DFT results

When Hf2B2Bi [P-6m2, no. 187] is calculated with rev-vdW-DF2, the V/N is 15.2 Å^3/atom.
When potassium hexahydridoplatinate (K2PtH6) [Fm-3m, no. 225] is calculated with PBE, the V/N is 15.4 Å^3/atom.
When BaIr2Ge2 [I4/mmm] is calculated with r²SCAN+rVV10, the V/N is 20.9 Å^3/atom.
We ran r²SCAN on sodium iodide (NaI) [P63/mmc, no. 194] and found that its V/N is 41.1 Å^3/atom. In the lab, NaI (Fm-3m) shows a volume of 33.90 Å³/atom (diffraction).
When LaNb2O6 [Cmmm, no. 65] is calculated with r²SCAN, the V/N is 13.8 Å^3/atom.
When Mg3BiSb [C2/m, no. 12] is calculated with PBEsol, the V/N is 26.7 Å^3/atom.
We ran vdW-DF-cx on Ru4SbTe7 [R3, no. 146] and found that its V/N is 21.9 Å^3/atom.
We ran PBEsol on α-cristobalite SiO2 [P41212] and found that its V/N is 14.9 Å^3/atom. As measured, it has a volume of 14.40 Å³/atom (338 K, diffraction).
When RbLaTiO4 [P4/nmm, no. 129] is calculated with r²SCAN, the V/N is 14.8 Å^3/atom.
When cotunnite-type strontium hydride is calculated with r²SCAN+rVV10, the V/N is 14.6 Å^3/atom. Experimentally, it has a volume of 14.93 Å³/atom (293 K, diffraction).
We ran r²SCAN on Zr6Ta4N5 [Amm2, no. 38] and found that its V/N is 14.7 Å^3/atom.
When AlBP2 [P3m1] (+3% uniaxial strain along [1-100]) is calculated with r²SCAN, the V/N is 16.3 Å^3/atom.
We ran r²SCAN+rVV10 on BaTi2SnO6 [R3m, no. 160] and found that its V/N is 12.7 Å^3/atom.
We ran r²SCAN+rVV10 on Bi2MgTe4 [R-3m, no. 166] and found that its V/N is 32.6 Å^3/atom.
When Ca5La4C [R3m] is calculated with PBE, the V/N is 36.5 Å^3/atom.
When PbZn17Sn2S17 [P3m1, no. 156] is calculated with r²SCAN, the V/N is 20.7 Å^3/atom.